C12H10Cl2HgN2O4 in P-1, no. 2 (pressure: 1 GPa) was studied in rVV10, where its conduction-band effective mass equals 3.69 m0.
Ag3NiPd3O8 in C2/m, no. 12 was studied in r2SCAN+U, where its principal EFG component Vzz at the Ni site equals 2.44 ×10²¹ V/m², its asymmetry parameter of the electric field gradient at Ni equals 0.14, its abs(CQ) for Ni equals 9.56 MHz and its frequency of the uppermost Ni NQR line equals 4.80 MHz.
Within HSE06 hybrid DFT, inverse spinel NiFe2O4 in Imma is found to have a magnetization M of 0.29 μ_B/atom. Experimentally, NiFe2O4 (inverse spinel, Fd-3m) has a saturation moment per atom of 0.329 μB (extrapolated to 0 K).
LiInO2 in R-3m was studied in DFT (PBEsol), where its calculated bandgap equals 2.39 eV. When LiInO2 (tetragonal, I41/amd) is measured, the band gap is 4.0 eV (powder, UV-vis diffuse reflectance).
Within r2SCAN meta-GGA, amorphous Ta0.8Al0.2O2.3 on 4H-SiC (remark: a learned potential made the glass) is found to have a gate insulator density ρ_ins of 6.38 g/cm^3 and an ε∞ of the gate dielectric of 3.74.
MgZn3SeTe3 in P3m1, no. 156 was studied in r2SCAN meta-GGA, where its V/N equals 28.3 Å³ per atom.
Within HSE06 hybrid DFT, In4PbS3 in I4/mmm is found to have a lowest ω_opt(Γ) (< 0 if imaginary) of -49.97 1/cm.
Within r2SCAN meta-GGA, Ti2Ge3Si in C2221 is found to have a formation energy per atom of -0.41 eV per atom.
SrPtAs in Fdd2, no. 43 was studied in r2SCAN meta-GGA, where its V/N equals 23.2 Å³ per atom.
Mn2FeCr3O8 in R-3m, no. 166 was studied in r2SCAN+U, where its root-mean-square displacement of Mn along one axis at 0 K equals 0.042 Å, its root-mean-square displacement of Fe along one axis at 0 K equals 0.039 Å, its root-mean-square displacement of Cr along one axis at 0 K equals 0.036 Å and its root-mean-square displacement of O along one axis at 0 K equals 0.051 Å.
Within r2SCAN+rVV10, PdPuI6 in C2/m is found to have a largest sphere-integrated spin magnetisation of 4.49 μ_B.
Within r2SCAN meta-GGA, SrMgIrGe2 in I-4m2, no. 119 is found to have an optical dielectric constant (real part, 633 nm) of 5.3 and an imaginary permittivity ε″ at 633 nm of 11.
Within PBEsol+DMFT at 600 K with no U on the anions, beta-MnB4O7 (double counting: following, bands: pbesol, kelvin: 600) is found to have a proportion of states on the magnetic ions at the poorer edge of the DMFT band gap, defined as 0 if the gap is absent or set by a broad band of 58 %.
Within r2SCAN+rVV10, C24H40CoN2Si2 in P-1, no. 2 is found to have a principal EFG component Vzz at the N site of -10.9 ×10²¹ V/m², an asymmetry parameter of the electric field gradient at N of 0.01, an abs(CQ) for N of 5.37 MHz, a frequency of the uppermost N NQR line of 4.04 MHz, a principal EFG component Vzz at the Co site of -13.6 ×10²¹ V/m² and an asymmetry parameter of the electric field gradient at Co of 0.75.
Sc5Ru4Cu in P4/mmm, no. 123 was studied in r2SCAN meta-GGA (remark: metallic, and in good metals electrons carry most of the heat), where its Pugh's ductility index (B/G) equals 2.35, its longitudinal sound velocity vL equals 5.50 km/s, its transverse elastic wave velocity vt equals 2.86 km/s, its average sound velocity equals 3.20 km/s, its Debye temperature equals 375 K and its lower limit of lattice thermal conductivity equals 0.97 W/(m K).
Zr4Rh7Si6 in Im-3m was studied in r2SCAN meta-GGA, where its mass density equals 8.03 g/cm^3, its formation energy with respect to competing phases equals 7 meV/atom, its cohesive energy per atom equals 6.30 eV per atom and its DOS at EF equals 0.32 per eV per atom.
NdSb3Te6 in R-3m, no. 166 was studied in r2SCAN meta-GGA (remark: 4f levels left out), where its calculated Kane energy at the minimum direct band gap equals 0.11 eV.
Within PET-OMat-S (machine-learned potential), Ta5Nb in Cmmm, no. 65 is found to have a lowest ω_opt(Γ) (< 0 if imaginary) of 74.16 1/cm.
Within r2SCAN+U, NiO in Fm-3m, no. 225 is found to have an average linear thermal expansion coefficient at 1000 K of 11.9 10⁻⁶/K and an average linear thermal expansion coefficient at 1300 K of 12.0 10⁻⁶/K.
La2ScInO in P4/mmm, no. 123 was studied in r2SCAN meta-GGA, where its interband ε2 averaged over 800–2500 nm equals 33.
Sr3AtO7 in Cm was studied in r2SCAN meta-GGA, where its shortest At–O bond length equals 2.00 Å and its shortest Sr–O bond length equals 2.36 Å.
Within PET-OMat-S (machine-learned potential), KSc2Cl6 in P-31m, no. 162 is found to have a V/N of 29.8 Å³ per atom.
Zirconium-site calcium complexed with zirconium-site scandium in monoclinic ZrO2 in P2_1/c, no. 14 was studied in r2SCAN meta-GGA (remark: the host may rearrange around Ca_Zr–Sc_Zr(-1); the host may rearrange around Ca_Zr(0)), where its association energy ((Ca_Zr–Sc_Zr)⁻¹ formed from Ca_Zr⁰ + Sc_Zr⁻¹, positive means attraction) equals 0.45 eV.
SrSiF in R-3m, no. 166 was studied in r2SCAN+SOC, where its valence-band spin splitting equals 0.00 meV, its spin-splitting coefficient αVB equals 0.00 eV Å, its spin splitting of the conduction band equals 0.00 meV and its conduction-band spin-splitting coefficient α equals 0.00 eV Å.
Pd5Au4In in P4/mmm, no. 123 was studied in r2SCAN meta-GGA, where its interband ε2 averaged over 800–2500 nm equals 37.
Within HSE06 hybrid DFT, N on O's site in Li2TaNbO6 in R3 (site 9b at 0.05 0.7 0.28) is found to have a trap level Et − Ev (+3/+2) of 2.07 eV and a trap depth Ec − Et (+3/+2) of 3.09 eV.
Within r2SCAN+U+rVV10, K2CrI4 in I4/mmm, no. 139 is found to have a Cr spin moment magnitude (with SOC) of 3.82 μ_B and a total spin magnetic moment with spin-orbit coupling of 4.01 μB per formula unit.
Within HSE06+SOC, conduction electrons in InGa2Sb3 in Cc, no. 9 is found to have a maximum PF/τ at room temperature of 13 ×10¹⁰ W/(m K² s), a maximum PF/τ at 600 K of 34 ×10¹⁰ W/(m K² s) and a maximum PF/τ at 900 K of 57 ×10¹⁰ W/(m K² s).
Within HSE06 hybrid DFT, Sr3Fe2PdO9 in P-3m1, no. 164 is found to have a magnitude of the largest Fe magnetic moment within atomic spheres of 3.48 μ_B and a magnitude of the largest Pd magnetic moment within atomic spheres of 0.24 μ_B.
Within r2SCAN meta-GGA, BaCu2S2 in Fddd, no. 70 is found to have a principal EFG component Vzz at the Ba site of 5.38 ×10²¹ V/m², an asymmetry parameter of the electric field gradient at Ba of 0.45, an abs(CQ) for Ba of 30.7 MHz, a frequency of the uppermost Ba NQR line of 15.9 MHz, a principal EFG component Vzz at the Cu site of 2.54 ×10²¹ V/m² and an asymmetry parameter of the electric field gradient at Cu of 0.13.
Within r2SCAN meta-GGA, LuYO2(O2) in Cm, no. 8 is found to have a calculated min. direct gap of 4.32 eV.
Within r2SCAN+rVV10, o'-P2O5 is found to have a bulk modulus K of 49 GPa. Experimentally, P2O5 (amorphous) has a bulk modulus of 24.8 GPa (293 K).